First-principles data

TiS3 (P21/m), +5.4% shear strain between [100] and [010] | r2SCAN+D3(BJ) | energy relative to the unstrained structure: 5.988 meV/atom | shearing stress: 1.953 GPa
FeIr5 (Cmmm, orthorhombic) | DFT (r2SCAN) | Bader partial charge averaged over Fe sites: 0.88 e | Bader partial charge averaged over Ir sites: -0.18 e
Cs6InAs3 (P21/m, monoclinic) | r2SCAN+rVV10 | volume per atom: 39.0 Å³ per atom; vs measured: volume = 39.83 Å³/atom (diffraction)
calcium dihydrogen diphosphate (C2/c, monoclinic) | DFT (r2SCAN) | rms vibrational amplitude of calcium along a single axis at T = 298 K: 0.095 Å | rms vibrational amplitude of hydrogen along a single axis at T = 298 K: 0.156 Å | rms vibrational amplitude of phosphorus along a single axis at T = 298 K: 0.092 Å | rms vibrational amplitude of oxygen along a single axis at T = 298 K: 0.120 Å